r²SCAN predicts that LaRh<sub>3</sub>B<sub>2</sub> (No. 191) has an unscreened plasma energy of the conduction electrons of 5.07 eV, a minimum Drude plasma frequency over polarization directions of 3.36 eV, a lowest plasmon excitation energy of 12.25 eV, a localized surface plasmon resonance quality factor −ε<sub>1</sub>/ε<sub>2</sub> at 633 nm of 0.11, a solar absorptance α<sub>s</sub> (opaque) of 43 % and a visible transmittance T<sub>vis</sub> at a film thickness of 10 nm of 31 %. r²SCAN with HSE06 band edges predicts that O incorporated on the S sublattice in PtS (platinous sulfide) (No. 84) (Δμ at the growth limit of lowest defect ΔH<sub>f</sub>) has an E<sub>form</sub> (E<sub>F</sub> at midgap) of 0.90 eV. As measured, ZnS0.2Se0.8 (P63mc) has a band gap of 2.84 eV (nanostructure, UV-vis absorption edge). HSE predicts that Zn<sub>5</sub>Se<sub>4</sub>S (No. 160) has a calculated minimum direct band gap of 2.46 eV. HSE predicts that holes in Ba2DyBiO6 (Fm-3m) has a 300 K Seebeck coefficient when doped to 1e+18 carriers per cubic centimeter of 772 μV K⁻¹, a 300 K Seebeck coefficient when doped to 1e+19 carriers per cubic centimeter of 574 μV K⁻¹, a 300 K Seebeck coefficient when doped to 1e+20 carriers per cubic centimeter of 378 μV K⁻¹ and a 300 K Seebeck coefficient when doped to 1e+21 carriers per cubic centimeter of 195 μV K⁻¹.